Calculated properties

Y₃CeN₄ (space group Cmmm) by r²SCAN => hull distance 13 meV atom⁻¹, cohesive energy (E_coh) 6.32 eV per atom, N(E_F) 0.41 per eV per atom, bare linear specific-heat coefficient γ_b 7.68 mJ/(mol K²), mass per unit volume 6.37 g/cm^3
Ti3GeC2 (space group P63/mmc) by PBEsol+DMFT at 600 K with a fixed double counting, paramagnetic => band gap of the paramagnetic state from DMFT 0.0 eV, effective mass enhancement from dynamical mean-field theory 1.11, coefficient of the T-linear electronic heat capacity per formula unit in DMFT 5.6 mJ/(mol K²), max. local √⟨m_z²⟩ (DMFT) 1.55 μ_B, maximum persistent local moment μ_loc (one Cartesian component, paramagnetic DMFT) 0.05 μ_B [measured: band gap = 0 eV (MAX phase, a metal, no gap), Sommerfeld coefficient = 6.42 mJ/(mol K²) (MAX phase, low-temperature heat capacity)]
CoFe₄B₂P (space group I4/mcm) by r²SCAN => hull distance 59 meV atom⁻¹, cohesive energy (E_coh) 5.16 eV per atom, N(E_F) 0.79 per eV per atom, bare linear specific-heat coefficient γ_b 14.88 mJ/(mol K²), mass per unit volume 7.35 g/cm^3
ZnPd₃Mn (space group Cmcm) by r²SCAN => hull distance 31 meV atom⁻¹, cohesive energy (E_coh) 3.89 eV per atom, N(E_F) 0.27 per eV per atom, bare linear specific-heat coefficient γ_b 3.15 mJ/(mol K²), mass per unit volume 10.08 g/cm^3
Pt₈WV₂ (space group C2/m) by r²SCAN => hull distance 42 meV atom⁻¹, cohesive energy (E_coh) 6.14 eV per atom, N(E_F) 0.68 per eV per atom, bare linear specific-heat coefficient γ_b 17.6 mJ/(mol K²), mass per unit volume 18.67 g/cm^3, formation enthalpy with spin-orbit coupling -0.416 eV per atom
Co₃Ni₂ (space group I4/mmm) by PBEsol+DMFT => Sommerfeld constant 162.95 mJ/(mol K²)
Y5Th3B20 (space group P1) by r2SCAN, quasi-harmonic to first order, at constant pressure, with the electrons' part, if any => r2SCAN-calculated heat capacity Cp at 300 K 465 J/(mol K)
HfTi₂CN₂ (space group I4/mmm) by PET-OMAD-S (machine-learned potential) => min. optical phonon freq. at Γ (imag. as negative) 172.3 cm^-1, average linear thermal expansion coefficient at 300 K 6.930 ppm/K, average Grüneisen parameter at 300 K 1.772, isobaric heat capacity C_p at T = 300 K 113.64 J/(mol K), standard entropy at 298.15 K 105.66 J/(mol K)
CaPd4In (space group F-43m) by r²SCAN => hull distance 75 meV atom⁻¹, cohesive energy (E_coh) 4.05 eV per atom, N(E_F) 0.44 per eV per atom, bare linear specific-heat coefficient γ_b 6.24 mJ/(mol K²), mass per unit volume 8.91 g/cm^3
Be2SiO4 (space group R-3) by harmonic phonons in HSE06 (as a correction to r2SCAN's) => upper-to-lower edge frequency ratio of the lowest phonon band gap (HSE06, 1 if no gap) 1.02, E_ZPE from HSE06 phonons 111.6 meV atom⁻¹, HSE06 vibrational entropy S_vib at 298 K 63.0 J/(mol K), isochoric phonon heat capacity at 298 K (harmonic, HSE06 hybrid functional) 93.8 J/(mol K) [measured: standard entropy = 64.19 J/(mol K) (single crystal, 298.15 K, low-temperature calorimetry), heat capacity = 95.8 J/(mol K) (phenakite, 298 K)]
InNb₂C (space group R3m) by r²SCAN => hull distance 0.0 meV atom⁻¹, cohesive energy (E_coh) 6.24 eV per atom, N(E_F) 0.45 per eV per atom, bare linear specific-heat coefficient γ_b 4.24 mJ/(mol K²), mass per unit volume 8.23 g/cm^3 [measured: InNb2C (P63/mmc): Sommerfeld coefficient = 12.6 mJ/(mol K²) (polycrystal, low-temperature heat capacity), density = 8.3 g/cm³ (theoretical density from lattice parameters)]
MgHfO3 (space group R-3) by r²SCAN => C_V,m at 50 K 11.0 J/(mol K), C_V,m at 100 K 33.5 J/(mol K), C_V,m at 200 K 73.5 J/(mol K), C_V,m at 298 K 95.0 J/(mol K), C_V,m at 600 K 115.5 J/(mol K), C_V,m at 1000 K 121.5 J/(mol K)
Ga₂Co₃Ti₂ (space group R-3m) by r²SCAN => hull distance 161 meV atom⁻¹, cohesive energy (E_coh) 4.53 eV per atom, N(E_F) 0.30 per eV per atom, bare linear specific-heat coefficient γ_b 4.97 mJ/(mol K²), mass per unit volume 7.29 g/cm^3
Al₆Sr₁₃Si₈O (space group C2/m) by r²SCAN => hull distance 5 meV atom⁻¹, cohesive energy (E_coh) 3.70 eV per atom, N(E_F) 0.23 per eV per atom, bare linear specific-heat coefficient γ_b 15.4 mJ/(mol K²), mass per unit volume 3.24 g/cm^3
2H-AlCuO₂ by first-order quasi-harmonic phonons in HSE06 (with r2SCAN's k-mesh correction) => mean linear thermal expansivity α_V/3 at 300 K from HSE06 6.2 ppm/K, HSE06 average coefficient of linear thermal expansion between 300 and 1000 K 8.1 ppm/K, HSE06 Grüneisen parameter γ at 300 K 1.09, HSE06 thermal pressure coefficient at 300 K 3.20 MPa/K, Reuss bulk modulus B_R at 300 K (HSE06) 169.6 GPa, heat capacity at constant pressure at 300 K by HSE06 71.2 J/(mol K) [measured: AlCuO2 (R-3m): bulk modulus = 200 GPa (high-pressure X-ray diffraction); AlCuO2 (delafossite, R-3m): linear thermal expansion coefficient = 11 10⁻⁶/K (along a)]
amorphous Ge27Ag20Ga19Se34 by r2SCAN+rVV10 (remark: a learned potential made the glass) => lattice vibrational entropy at 300 K 4.94 k_B per atom, E_ZPE 25.0 meV atom⁻¹
MnZr₆Ge₂ (space group P-62m) by r²SCAN => hull distance 65 meV atom⁻¹, cohesive energy (E_coh) 5.52 eV per atom, N(E_F) 0.87 per eV per atom, bare linear specific-heat coefficient γ_b 18.54 mJ/(mol K²), mass per unit volume 6.84 g/cm^3
La2Ni4CuB4 (space group C2/m) by r²SCAN => hull distance 6 meV atom⁻¹, cohesive energy (E_coh) 5.47 eV per atom, N(E_F) 0.46 per eV per atom, bare linear specific-heat coefficient γ_b 12.0 mJ/(mol K²), mass per unit volume 7.28 g/cm^3
Ga₃Rh₂MnTi₃ (space group P-62m) by r²SCAN => hull distance 69 meV atom⁻¹, cohesive energy (E_coh) 4.68 eV per atom, N(E_F) 0.49 per eV per atom, bare linear specific-heat coefficient γ_b 10.44 mJ/(mol K²), mass per unit volume 7.86 g/cm^3
(10-10)-oriented In₂Ti₆O surface (space group P-3m1), film thickness 10.2 Å by PBEsol+DMFT => Sommerfeld constant 42.273 mJ/(mol K²)
chalcopyrite GaCuS₂ by r²SCAN => C_V,m at 50 K 24.0 J/(mol K), C_V,m at 100 K 50.8 J/(mol K), C_V,m at 200 K 79.6 J/(mol K), C_V,m at 298 K 89.6 J/(mol K), C_V,m at 600 K 97.2 J/(mol K), C_V,m at 1000 K 98.8 J/(mol K) [measured: heat capacity = 89.2 J/(mol K) (single crystal)]
La3Co7Al2 (space group R-3m) by r²SCAN => hull distance 137 meV atom⁻¹, cohesive energy (E_coh) 4.42 eV per atom, N(E_F) 0.54 per eV per atom, bare linear specific-heat coefficient γ_b 15.4 mJ/(mol K²), mass per unit volume 7.49 g/cm^3
Mo3ReSi8 (space group C2/m) by PET-MAD corrected by r2SCAN, by thermodynamic integration => m.p. calculated with a potential corrected by density functional theory 2038 K, heat of fusion by a potential corrected by DFT 568 kJ/mol, volume change on fusion from a machine-learning potential with DFT corrections 15.4 %
NiGe₄ (space group P4/mmm) by r2SCAN+rVV10 => hull distance 186 meV atom⁻¹, cohesive energy (E_coh) 4.16 eV per atom, N(E_F) 0.36 per eV per atom, bare linear specific-heat coefficient γ_b 4.20 mJ/(mol K²), mass per unit volume 6.86 g/cm^3